DFT results

Compound, Space group, Case, Functional, Remark, Calculated band gap [eV], expt.
BaBiO6SbSr, #146, -, HSE, -, 3.10, -
Ag5O4PSe, #129, -, mBEEF, -, 0.79, -
As2BaEuMg, #36, -, HSE, -, 0.59, -
H3STl, #26, -, HSE, -, 2.76, -
F6RuY, #12, -, HSE, -, 2.64, -
CsHfRbSe3, #15, -, r2SCAN+rVV10, -, 2.08, -
PtWZr6, #139, at the lattice parameters of Nb6WPt, r2SCAN+D3(BJ)+SOC, -, 0.00, -
YF3, P63/m, -, HSE, -, 10.43, -
NiAs-type TiTe, P63/mmc, -, optB88-vdW, -, 0.00, -
GaIn4P3Sb2, #160, at a pressure of 8 GPa, r²SCAN, -, 0.00, -
ScGaAl2O6, Pna21, -, HSE, -, 6.02, -
CrO11P4, #14, -, r2SCAN+U, -, 2.33, -
Pt3S3Se5V, #156, -, PBEsol+DMFT, -, 0.00, -
FeMn2MoO6, #146, -, r2SCAN-L, doubtful, 0.00, -
Cd2STe3Zn2, #160, at the lattice parameters of Hg2Zn2STe3, HSE, -, 0.94, -
A15 W, -, -, HSEsol+SOC, -, 0.00, "band gap 0 eV (β, a metal, no gap)"
face-centered cubic Pt, -, -, HISS, -, 0.00, "band gap 0 eV (a metal, no gap)"
Ag2In2Se3Te, #5, -, HSE, -, 0.94, -
Br3ClCu2, #12, -, HSE, -, 1.58, -
Ag5Li3, #123, "biaxial ε∥ = +1%, (110) plane", v2-sregTM, -, 0.00, -
Cu2Pd3Sr, #191, -, HSE, -, 0.00, -
ZrSn2F8, C2/m, -, r2SCAN+rVV10, -, 4.14, -
F6K2O4SSb2, #14, -, r²SCAN, -, 4.92, -
AgSr8(001) surface, #139, film 6.6 angstroms in thickness, HISS, -, 0.00, -
Hg3S4Tl2, #15, -, optB86b-vdW, -, 1.43, optical gap 2.05 eV (at an unstated temperature)
ClCrLuO4, #12, -, r²SCAN, -, 1.55, -
Cs4B2S5, Cm, -, HSE, -, 2.75, -
stannite Ag2S4SnZn, -, "biaxial ε∥ = +1.5%, (001) plane", r²SCAN, -, 0.62, -
Mn2O6TiZn, #146, "biaxial ε∥ = +0.75%, (0001) plane", HSE, -, 2.62, -
Au2Se3Si, #36, at the lattice parameters of Au2SiS3, r2SCAN+D3(BJ), -, 0.89, -
GaGe4La2Zn3, #115, -, r²SCAN, -, 0.00, -
Al2Ga3N2P3, #160, -, r2SCAN+rVV10, -, 0.00, -